DFT results

formula; symmetry; case; functional; remark; result; experimental value
Ba12Ag6Al; Im-3; -; r²SCAN; -; E_f -0.2 eV atom⁻¹; -
orthorhombic ScMg2Al; No. 47; -; r2SCAN, Reuss's bound at 300 K; -; Reuss bulk modulus K_R at 300 K (r2SCAN) 55.4 GPa; -
tetragonal Gd2SnH2; No. 139; -; r²SCAN; -; "main component V_zz of the EFG tensor at H -0.20 ×10²¹ V/m²; EFG asymmetry parameter η at the H site 0.09; magnitude of the H quadrupole coupling constant 0.014 MHz; highest-frequency H NQR line 0.010 MHz"; -
monoclinic RbAg3TeSe; No. 12; -; r2SCAN+rVV10; -; "main component V_zz of the EFG tensor at Rb -1.98 ×10²¹ V/m²; EFG asymmetry parameter η at the Rb site 0.36; magnitude of the Rb quadrupole coupling constant 6.40 MHz; highest-frequency Rb NQR line 3.26 MHz; main component V_zz of the EFG tensor at Te 15.9 ×10²¹ V/m²; EFG asymmetry parameter η at the Te site 0.46"; -
Lu2C; P-3m1; -; r2SCAN+D4; the magnetic order is undecided; "largest atomic magnetic moment 0.02 μ_B; μ_0M_s 0.05 T; magnitude of the spin polarization at the Fermi level 47 %"; -
orthorhombic LiAlH4 (LAH); No. 30; (110) face; r²SCAN; -; surface energy σ 0.5 J/m²; -
orthorhombic SnO2 (stannic oxide); No. 70; -; PBEsol; -; "mean phonon thermal conductivity κ_ph at a temperature of 300 K 19.52 W m-1 K-1; phonon thermal conductivity κ_ph in the plane normal to c at 300 K 22.27 W m-1 K-1; lattice thermal conductivity parallel to c (300 K) 14.03 W m-1 K-1; lattice thermal conductivity (κ_xx + κ_yy + κ_zz)/3 at 300 K with one isotope per element 19.98 W m-1 K-1"; "SnO2 (P42/mnm): thermal conductivity 0.295 W/(cm K) (ceramic, 314.6 K, 98 wt% SnO2, bulk density 6.62 g/cm3), thermal conductivity 98 W/(m K) (along c, 300 K); SnO2 (rutile, P42/mnm): thermal conductivity 55 W/(m K) (in the basal plane)"
amorphous Si34Ge27Te39; -; -; r2SCAN+rVV10; a learned potential made the glass; "density (d) 4.579 g cm⁻³; modulus of elasticity 41.263 GPa; ⟨CN⟩ 3.217; bond length averaged over all bonds 2.518 Å; energy of formation 0.084 eV atom⁻¹"; -
orthorhombic La2GaSn; No. 38; -; r²SCAN; -; "shear modulus 35.2 GPa; modulus of elasticity 87.7 GPa; Poisson's ratio (μ) 0.24; theoretical density 6.38 g cm⁻³; incompressibility K 57.2 GPa; universal anisotropy index A^U 0.51"; -
tetragonal CsCoC4O4; No. 82; -; r²SCAN; -; "conduction-band density-of-states effective mass 2.1 mₑ; electron effective density of states (Nc) at 300 K 7.4e+19 cm⁻³; spacing of the two lowest CBs 0.15 eV; hole effective mass 7.5 mₑ; effective hole mass for density of states calculations 9.4 mₑ; 300 K effective density of valence-band states N_V 7.2e+20 cm⁻³"; -
orthorhombic TiV2O4; No. 65; -; r2SCAN+U; -; "largest atomic magnetic moment 2.11 μ_B; μ_0M_s 0.00 T; energy advantage of parallel spin alignment over the best alternative arrangement -213 meV per magnetic atom"; -
RbMg2Cl5; Cmcm; -; r2SCAN+rVV10; -; "Rb 4p electron count per atom (filled states) 6.0; occupied Rb 4p band center relative to the valence band maximum -8.29 eV; Cl 3p electron count per atom (filled states) 5.8; occupied Cl 3p band center relative to the valence band maximum -1.55 eV"; -
C15 Laves phase TaV2; -; -; r2SCAN, for the best-conducting or the mean polarisation; above a zero of ε1 at 0.62 eV that is too damped to count; ħω_p of the lowest plasmon (most conductive polarisation or polarisation average) 20.75 eV; -
Ca2RhNbO6; P21/c; -; r²SCAN; without LO-TO splitting; highest optical phonon frequency at Γ 785 1/cm; -
monoclinic K2PbNpCl8; No. 10; -; r2SCAN+rVV10 shifted to the HSE06 gap; -; "calculated onset energy in excess of the band gap E_g 0.41 eV; direct absorption onset at α = 10 μm⁻¹ 4.37 eV; α_direct at λ = 589 nm 0.0098 per μm; photovoltaic efficiency limit of a 0.5 μm film from direct optical transitions 11.6 %"; -
rhombohedral Rb4KTl3I8; No. 166; -; r2SCAN+rVV10; -; "Tl 6p electron count per atom (filled states) 0.9; I 5p electron count per atom (filled states) 5.6; occupied I 5p band center relative to the valence band maximum -0.99 eV"; -